Compound; Symmetry; System; Method; Result; measured
As center in Al30In6N36; -; -; VASP (PBE); "defect level above the VBM 0.5401 eV; energy barrier for hole capture 0.0655 eV; T_peak (DLTS) 287 K; radiative C_n 2.28 10⁻¹³ cm³/s"; -
WRu2In; Fm-3m; -; r2SCAN+SOC; mean atomic volume 15 A^3/atom; -
CuBe3BS5; No. 20; temperature: 300; DFT-r2SCAN; "highest principal lattice thermal conductivity (LTC) at 300 K from an r2SCAN phonon BTE calculation 21.12 W m-1 K-1; isotope-pure κ_ph at T = 300 K, averaged over directions (BTE, r2SCAN) 19.67 W m-1 K-1; Γ_4ph/Γ_total of heat-carrying phonons at 300 K (r2SCAN, BTE) 5 %; thermal-conductivity-weighted median phonon mean free path at 300 K from r2SCAN BTE calculations 238.6 nm"; -
trisodium vanadate; No. 217; -; DFT-r2SCAN; net magnetization 0.0 μB per atom; -
CuTlSe2; No. 122; -; DFT-PBEsol; formation energy per atom -0.2 eV/atom; formation enthalpy -98 kJ/mol (at 298 K, by electromotive force measurements)
(C2H6SBr)2(TeBr6); No. 2; -; rev-vdW-DF2; formation energy per atom -0.2 eV/atom; -
CuNbMoS4; Pm; -; DFT-r2SCAN; net magnetization 0.0 μB per atom; -
TaNiB; No. 189; -; DFT-PBE; formation energy per atom -0.6 eV/atom; -